Computed values

HSEsol gives Cs₂SnI₂Cl₂ in #42 a magnetic moment of 0.00 μB per atom.
PBEsol predicts that Mg₄Ag₃Bi in #123 has a resistivity at 300 K of a square wire 8 nm wide of 17.8 μΩ cm.
PET-OMat-S+D3(BJ) (machine-learned potential) predicts that GaAl2P2Sb in I-4m2 has a lowest optical phonon at the zone centre (negative if imaginary) of 69.80 cm⁻¹.
r2SCAN predicts that ordered Sn₀.₆Ge₀.₄O₂ in #14 has a formation energy of -1.80 eV per atom.
phonons at Γ and the response to a field (r2SCAN) predicts that ZnBe4Se5 in R3m (temperature: 300, bands: hse06, carriers: holes, doping: 19) has a static permittivity, as AMSET was given it of 7.8 and a polar phonon's effective energy of 53 meV.
r2SCAN+rVV10 predicts that MoReO₄Cl₂ in #11 has a density of 4.13 g/cm³, an energy above competing phases of 65 meV/atom and a cohesive energy of 5.11 eV/atom.
PBEsol predicts that Pb₃ZnGe₅O₁₄ in #150 has a volume of 13.4 Å³ per atom.
r2SCAN predicts that Rb₃VO₄ in #121 has a density of 3.67 g/cm³, an energy above competing phases of 64 meV/atom and a cohesive energy of 4.57 eV/atom.
PBE0@PBE predicts that AgNO₃ in #167 (on the lattice of NaNO3) has a calculated smallest direct gap of 4.051 eV.
PET-OMat-S+D3(BJ) (machine-learned potential) gives a 2D form of ordered MoSe₀.₅S₁.₅ in #8 (2 layers) a cleavage energy of 0.52 J/m².
PBE+D3(BJ) predicts that zinc-blende GaP in #216 (-1% biaxial strain in the (111) plane) has an energy relative to the unstrained cell of 2.574 meV/atom and a mean in-plane stress, positive in tension of -2.071 GPa.
r2SCAN gives the (331) surface of TiFeOsSi in F-43m (no spin) (remark: may be polar) a surface energy of 3.09 J/m².
r2SCAN gives Ba2SrWO6 in Fm-3m a shear modulus of 46 GPa and a Young's modulus of 121 GPa.
LAK gives B2PSb in R3m (+3% biaxial strain in the (0001) plane) a volume of 16.1 Å³ per atom.
r2SCAN linear response predicts that PbOs₂O₆ in #162 (transition: Néel) has a Curie-Weiss temperature by linear response of -1048 K, a magnon bandwidth by linear response of 216 meV and a magnon speed by linear response of 77.5 km/s.
r2SCAN predicts that Sr3CaV4O12 in I4/mmm has a formation energy of -3.02 eV per atom.
PBE predicts that the (101̄0) face of PbSnS₂ in #166 (7.3 Å film) has a surface electron affinity of 4.19 eV.
r2SCAN+U predicts that double perovskite Sr₂CrOsO₆ in #225 has a volume of 11.9 Å³ per atom.
r2SCAN predicts that MnCrO₃ in #2 has a formation energy of -2.23 eV per atom.
PET-MAD-S 1.6+D3(BJ) (machine-learned potential) gives a 2D form of α-PtO₂ in #164 (1 layer) a cleavage energy of 0.47 J/m².
PBE predicts that BaAu₂ in #62 has a density of 9.32 g/cm³, an energy above competing phases of 147 meV/atom, a cohesive energy of 3.27 eV/atom and a states at Fermi level of 0.11 per eV per atom.
Experimentally, Ag3BO3 (R32) has a volume of 13.59 Å³/atom (diffraction). r2SCAN predicts that Ag3BO3-II in R-3c has a volume of 14.6 Å³ per atom.
MACE-MPA-0 (machine-learned potential) gives RuIrGeV in #99 (remark: without LO-TO splitting) a highest zone-center phonon of 212 cm⁻¹.
revPBE predicts that HfZr₂CN₂ in #107 has a calculated band gap of 0.00 eV.